DFT results

compound & space group & system & functional & remark & result & experiment \\
\hline
tetragonal Y-Mn-Ni-Ga compound Y$_{2}$MnNi$_{3}$Ga$_{4}$ & P-4m2, no. 115 & - & r2SCAN + SOC & - & magnetic anisotropy energy (MAE) 0.054 meV per magnetic atom & - \\
CoHf3Se6 & R-3 & - & r2SCAN & - & C15 -9.4 GPa & - \\
tetragonal Ag$_{2}$BeSiS$_{4}$(112) surface & I-4, no. 82 & terminated by half a plane of S over Ag$_{2}$BeSi, from the bulk band edges & HSE06 & - & conduction band minimum below the vacuum level 3.2 eV & - \\
orthorhombic Mo$_{2}$CSi & Imm2, no. 44 & - & LDA & doubtful: the cells may differ in a second way, such as a distortion that only some of them made, so their differences needn't come from the stated change & density of states within about 0.2 eV of the Fermi energy 0.531 states/eV per atom; average electron speed at the Fermi level 3.947 10⁵ m/s & - \\
rhombohedral Li$_{2}$SnTeO$_{6}$ & R3, no. 146 & - & r2SCAN+rVV10 & - & average volume per atom 10 A^3/atom & Li2SnTeO6 (Pnn2): volume 10.89 Å³/atom (diffraction) \\
hexagonal lanthanum aluminum silicide LaAl$_{3}$Si$_{2}$ & P6/mmm, no. 191 & - & r2SCAN & - & La 5d orbital occupancy per atom 2.3; band center ε_5d − E$_{F}$ of occupied La states -2.55 eV; La 4f orbital occupancy per atom 0.2; band center ε_4f − E$_{F}$ of occupied La states -1.31 eV; Al 3p orbital occupancy per atom 2.0; band center ε_3p − E$_{F}$ of occupied Al states -4.61 eV & - \\
triclinic C$_{17}$H$_{6}$F$_{4}$I$_{2}$N$_{2}$O & P-1, no. 2 & - & r2SCAN+rVV10 & - & average volume per atom 13 A^3/atom & - \\
tetragonal Al$_{2}$GeS & I-42d, no. 122 & - & r2SCAN & - & lowest zone-centre optic mode frequency (negative when imaginary) 104.2 cm⁻¹ & - \\
tetragonal Ag$_{2}$ZnGeSe$_{4}$ & I-4, no. 82 & hole transport & r2SCAN + SOC & The undoped crystal's own electrons and holes change the coefficient by 10 μV/K or more up to 10¹⁹ per cm³ at 900 K, and the second set's often at heavier doping and lower temperature too. Those values, of which some even have their sign reversed, hang on the gap, and on giving electrons and holes the same relaxation time. r2SCAN usually makes a gap too narrow. HSE06 gives these bands a gap of 1.23 eV & S (900 K, doping 1e+18 cm⁻³) -2 uV/K; S (900 K, doping 1e+19 cm⁻³) 485 uV/K; S (900 K, doping 1e+20 cm⁻³) 319 uV/K; S (900 K, doping 1e+21 cm⁻³) 154 uV/K & - \\
hexagonal Hf-Ni-Cu compound Hf$_{3}$Ni$_{2}$Cu$_{3}$ & P-62m, no. 189 & - & r2SCAN & - & average volume per atom 15 A^3/atom & - \\
tetragonal calcium aluminum oxide Ca$_{3}$Al$_{2}$O$_{6}$ & I4/mmm, no. 139 & - & an estimate of Ce³⁺'s light (r2SCAN+U ΔSCF and a learned potential's force constants) & - & estimated Stokes shift for trivalent cerium 0.25 eV & - \\
monoclinic strontium zirconium niobium oxide Sr$_{2}$ZrNbO$_{6}$ & Pm, no. 6 & in the Sr$_{2}$ZrTiO$_{6}$ lattice & r2SCAN & - & lowest zone-centre optic mode frequency (negative when imaginary) 65.38 cm⁻¹ & - \\
Cu$_{2}$CdGeSe$_{4}$ (001)/SnF$_{4}$ (001) junction & - & - & r2SCAN+rVV10 & - & ideal work of separation (W$_{sep}$) 0.39 J/m²; minimum atom–atom distance between film and substrate 2.39 angstrom; interface dipole potential step ΔV -2.15 eV & - \\
monoclinic Ru-Cu compound Ru$_{3}$Cu$_{7}$ & Cm, no. 8 & - & r2SCAN & - & theoretical electronic band gap 0.0 eV & - \\
orthorhombic In$_{4}$AlP$_{4}$Sb & Imm2, no. 44 & at p = 4 GPa & PBEsol & doubtful & reciprocal of the direction-averaged inverse hole effective mass 0.164 mₑ & - \\
NdZn (110)/CaB$_{2}$O$_{4}$ (001) junction & - & - & r2SCAN+rVV10 & this method failed a lab check: work of separation & ideal work of separation (W$_{sep}$) 0.61 J/m² & - \\
rhombohedral strontium tin oxide SrSnO$_{3}$(11-20) surface & R-3c, no. 167 & film 5.8 angstroms in thickness & HISS & - & conduction band minimum below the vacuum level 2.9 eV & - \\
GaAlN2 & Pmc21 & - & HSE06 & - & theoretical minimum direct band gap 4.38 eV; bandgap calculated with spin–orbit coupling (SOC) 4.37 eV & - \\
tetragonal barium zirconium molybdenum oxide Ba$_{2}$ZrMoO$_{6}$ & I4/mmm, no. 139 & - & r2SCAN+U & - & hydrostatic pressure coefficient of the energy gap -12.8 meV/GPa; theoretical band gap volume deformation potential 2.16 eV; theoretical direct band gap deformation potential ∂E$_{g}$,dir/∂ln V 1.80 eV; volume scaling exponent of the magnetic moment 0.37; K 169 GPa & - \\
cubic Mg-Sc-Au-Cu compound MgScAuCu & F-43m, no. 216 & in the MgScIrCu lattice & LDA & - & density of states within about 0.2 eV of the Fermi energy 0.514 states/eV per atom; average electron speed at the Fermi level 6.110 10⁵ m/s & - \\
trigonal aluminum lead oxide AlPbO$_{3}$ & P-31m, no. 162 & - & PBEsol & - & lowest zone-centre optic mode frequency (negative when imaginary) 74.25 cm⁻¹ & - \\
cubic rubidium magnesium zinc fluoride Rb$_{2}$MgZnF$_{6}$ & Fm-3m, no. 225 & - & r2SCAN & - & average volume per atom 14 A^3/atom & - \\
orthorhombic lanthanum zinc germanide LaZn$_{3}$Ge & Cmcm, no. 63 & - & r2SCAN & - & average volume per atom 19 A^3/atom & - \\
Ni4CuSn & C2/m & - & r2SCAN & - & modulus of rigidity 63.2 GPa; tensile modulus 170 GPa; Poisson ratio 0.35; ρ 9.59 g/cc; K 186 GPa; A^U 1.2 & - \\
monoclinic scandium gallium silicide Sc$_{2}$GaSi & P2$_{1}$/m, no. 11 & - & r2SCAN & - & PDOS(E$_{F}$) of scandium 3d orbitals per eV per atom of Sc 0.93; PDOS(E$_{F}$) of gallium 4s orbitals per eV per atom of Ga 0.009; PDOS(E$_{F}$) of gallium 4p orbitals per eV per atom of Ga 0.26; PDOS(E$_{F}$) of silicon 3p orbitals per eV per atom of Si 0.16 & - \\
CoIrPt14 & Amm2 & - & r2SCAN & - & theoretical electronic band gap 0.0 eV & - \\
tetragonal CdAl$_{2}$GeAs$_{4}$ & I-4, no. 82 & - & r2SCAN+rVV10 & - & average volume per atom 24 A^3/atom & - \\
amorphous Si90Ta10 oxide & - & - & a learned potential & - & mass density 2.685 g/cc; atomic number density 64.715 atoms/nm³; ⟨CN_cation⟩ 4.102 & - \\
monoclinic thallium osmium bromide TlOsBr$_{6}$ & C2/c, no. 15 & - & r2SCAN+rVV10 & - & electron effective mass m* 3.20 mₑ & - \\
orthorhombic cesium aluminum antimonide Cs$_{3}$AlSb$_{2}$ & Ibam, no. 72 & - & r2SCAN+rVV10 shifted to the HSE06 gap & - & theoretical offset of the absorption onset above the band gap 0.34 eV; direct absorption onset at α = 10 μm⁻¹ 1.99 eV; α$_{direct}$ at λ = 589 nm 16 per μm; ideal solar conversion efficiency of a 0.5 micron thick PV cell without phonon-assisted absorption 22.9 % & - \\
orthorhombic mercury phosphide HgP$_{2}$ & Pna2$_{1}$, no. 33 & P vacancy (V$_\text{P}$), 4a position (0.01, 0.73, 0.15), optimal growth conditions for forming this defect & r2SCAN with HSE06 band edges & further charges may be stable & ΔE$_{f}$(q = +3) with the Fermi energy at the VBM 1.75 eV; ΔE$_{f}$(q = +2) with the Fermi energy at the VBM 1.33 eV; ΔE$_{f}$(q = +1) with the Fermi energy at the VBM 1.09 eV; ΔE$_{f}$(q = 0) with the Fermi energy at the VBM 1.73 eV; ΔE$_{f}$(q = -1) with the Fermi energy at the VBM 2.60 eV & - \\
tetragonal calcium magnesium zinc oxide CaMgZn$_{2}$O$_{4}$ & I-42m, no. 121 & - & r2SCAN & - & ΔE$_{hull}$ 115 meV atom⁻¹; cohesive energy E$_{c}$ 4.51 eV per atom; ρ 4.18 g/cc & - \\